Computed values

Compound & Space group & Case & Theory & Remark & Result & observed \\
\hline
R32 Ni3S2(10-11) on Fd-3m Si(110) & - & - & r²SCAN+rVV10 & this method failed a lab check: work of separation & W_sep 1.69 J/m2 & - \\
TiPdIn & Cmcm & - & r²SCAN & - & electronic density of states at the Fermi level N(EF) 0.54 per eV per atom & - \\
orthorhombic Al3Cu2NiScY2 & Amm2 & - & r²SCAN & - & DOS near EF (about ±0.4 eV) 0.681 states/eV per atom & - \\
tetragonal ScKFr2Br2Cl4 & I4/mmm & - & GGA-PBEsol & - & lowest q = 0 optical phonon frequency ν_opt (minus sign if imaginary) -33.16 cm⁻¹; relative permittivity εr (electronic contribution, averaged over directions) 3.018; polarization-averaged long-wavelength refractive index 1.737; birefringence (ne − no) 0.018 & - \\
tetragonal TaCuAg2Te4 & P-42m & temperature: 600 K & r²SCAN+rVV10 & - & a-axis phonon thermal conductivity κph 1.1 W m⁻¹ K⁻¹; lattice contribution to the b-axis thermal conductivity 1.1 W m⁻¹ K⁻¹; κL along c 1.5 W m⁻¹ K⁻¹ & - \\
LiNbPt6 & P4/mmm & - & r²SCAN & - & σ_abs/V for a small spherical nanoparticle in water at λ = 400–700 nm 8.0 μm²/μm³; σ_abs/V for a small spherical nanoparticle in water at λ = 700–1350 nm 2.9 μm²/μm³ & - \\
hexagonal Sr5O13P3 & P63/m & - & r²SCAN and HSE06 & - & static εr 9 & - \\
MoCuAl & I4mm & - & LDA & - & DOS near EF (about ±0.2 eV) 0.499 states/eV per atom; mean carrier speed at the Fermi energy 4.880 10⁵ m/s & - \\
BaMg9Al3 & C2/m & - & r²SCAN & - & Fermi-level DOS projected onto Ba 5d orbitals (per eV per Ba atom) 0.69; Fermi-level DOS projected onto Al 3p orbitals (per eV per Al atom) 0.36 & - \\
K6Ti2OS6 & P21/c & - & r²SCAN+rVV10 & - & average net Bader charge per K atom 0.82 e; average net Bader charge per Ti atom 1.89 e; average net Bader charge per O atom -1.24 e; average net Bader charge per S atom -1.25 e & - \\
monoclinic WAmBa2O6 & C2/m & - & r²SCAN+U & - & splitting between the top valence band and the next same-spin band 0.04 eV & - \\
cinnabar (HgS) & P3221 & conduction electrons & r²SCAN+SOC & - & maximum PF/τ at 300 K with a Seebeck coefficient of at least 100 μV/K in magnitude 3.6 ×10¹⁰ W/(m K² s); maximum PF/τ at 600 K with a Seebeck coefficient of at least 100 μV/K in magnitude 15 ×10¹⁰ W/(m K² s); maximum PF/τ at 900 K with a Seebeck coefficient of at least 100 μV/K in magnitude 44 ×10¹⁰ W/(m K² s) & - \\
orthorhombic Ni3B & Pnma & - & r²SCAN & - & resistivity × MFP, worst axis 17.1 ×10⁻¹⁶ Ω m² & - \\
MnFeGe2 & C2/m & - & r²SCAN & - & calculated density 7.25 g cm⁻³; energy above the convex hull of competing phases 83 meV/atom; E_coh 3.95 eV per atom; density of states at the Fermi level 0.40 per eV per atom & - \\
tetragonal MgK2H2F2 & I4/mmm & - & r²SCAN+SOC & - & valence-band spin splitting 0.00 meV; spin-splitting coefficient αVB 0.00 eV Å; spin-splitting energy ΔE (CB) 0.00 meV; conduction-band spin-splitting coefficient α 0.00 eV Å & - \\
trigonal Al2GaP3 & P3m1 & under uniaxial strain of +1% in the [0001] direction & HSE06@PBE & - & calculated minimum direct band gap 2.989 eV & - \\
kesterite ZnAg2GeS4 & I-4 & - & r²SCAN & - & mean atomic volume 21 Å3/atom & - \\
tetragonal ZnTiZr4(101) surface & P4/mmm & 9.0 Å slab & r²SCAN & - & γ_surf 1.9 J/m2 & - \\
rhombohedral ScK3Cl6 & R-3 & under uniaxial strain of +0.8% in the [0001] direction & HSE12 & - & calculated electronic band gap 6.4 eV & - \\
orthorhombic BiBa4SbO8 & Cmmm & - & r²SCAN & - & band gap pressure coefficient 7.9 meV/GPa; calculated dE_g/d ln V -0.80 eV; calculated logarithmic volume derivative of the minimum direct bandgap -2.35 eV; bulk modulus −V(∂P/∂V) 101 GPa & - \\
orthorhombic Zn3Ni2Ba & Cmcm & - & r²SCAN & - & EFG Vzz (Ba) -14.9 ×10²¹ V/m²; EFG asymmetry parameter η at the Ba site 0.20; magnitude of the Ba quadrupole coupling constant 85.1 MHz; Ba NQR frequency ν_NQR (highest line) 42.8 MHz; EFG Vzz (Ni) -3.71 ×10²¹ V/m²; EFG asymmetry parameter η at the Ni site 0.12 & - \\
hexagonal Ir5Ce & P6/mmm & - & r²SCAN & - & modulus of rigidity (G) 106 GPa; modulus of elasticity in tension 279 GPa; Poisson coefficient 0.32; calculated density 17.6 g cm⁻³; bulk modulus −V(∂P/∂V) 251 GPa; universal anisotropic index 0.28 & - \\
hexagonal CuCe3GeS7 & P63 & - & r²SCAN & - & calculated logarithmic volume derivative of the minimum direct bandgap 1.35 eV; fractional change in magnetic moment per fractional change in volume 0.18; bulk modulus −V(∂P/∂V) 63.6 GPa & - \\
monoclinic Y2CeK3S6 & C2/m & - & r²SCAN+rVV10 & - & average net Bader charge per K atom 0.80 e; average net Bader charge per Ce atom 1.88 e; average net Bader charge per Y atom 2.04 e; average net Bader charge per S atom -1.39 e & - \\
monoclinic W4Sr7O19 & C2/m & Sb atom occupying a W lattice site (Sb(W)) & r²SCAN, against HSE06's band edges & - & acceptor level above the VBM 1.23 eV; deepest defect level measured from the nearest band edge 1.23 eV & - \\
cubic Zn3MgO4 & P-43m & - & DD-r²SCANH & - & calculated minimum direct band gap 3.855 eV & Mg0.25Zn0.75O (alloy, wurtzite, P63mc): band gap 3.8 eV (film, 300 K, optical absorption) \\
Cs2VF4 & I4/mmm & at 300 K & r²SCAN+U & - & lattice thermal conductivity κL of an individual 100 nm crystallite along the a axis 2.1 W m⁻¹ K⁻¹; κL along b in a single 100 nm grain 2.1 W m⁻¹ K⁻¹; intragrain lattice thermal conductivity along c for a grain size of 100 nm 0.71 W m⁻¹ K⁻¹ & - \\
L12 Pt3Tm & - & - & LDA & 4f moments left out & net magnetization 0.0 Bohr magnetons per atom & - \\
orthorhombic AuPdYCa & Amm2 & - & r²SCAN & - & mean Bader atomic volume of calcium 13.8 Å^3; mean Bader atomic volume of yttrium 17.1 Å^3; mean Bader atomic volume of palladium 30.4 Å^3; mean Bader atomic volume of gold 32.7 Å^3 & - \\
Rb3PbPu3S8 & R-3m & - & r²SCAN+rVV10 & - & density of states at the Fermi energy including spin-orbit interaction 0.85 per eV per atom & - \\
Ni3Sn4/InGaAs2(001) Schottky contact & - & - & r²SCAN with HSE06 band edges & this method failed its lab check & Schottky barrier to the conduction band 0.01 eV; Schottky barrier to the valence band 0.51 eV & - \\
orthorhombic ZrSrO3 & Pnma & conduction electrons & HSE06+SOC & - & thermopower at 300 K for a doping level of 1e+18 cm⁻³ -489 μV K⁻¹; thermopower at 300 K for a doping level of 1e+19 cm⁻³ -299 μV K⁻¹; thermopower at 300 K for a doping level of 1e+20 cm⁻³ -154 μV K⁻¹; thermopower at 300 K for a doping level of 1e+21 cm⁻³ -62 μV K⁻¹ & - \\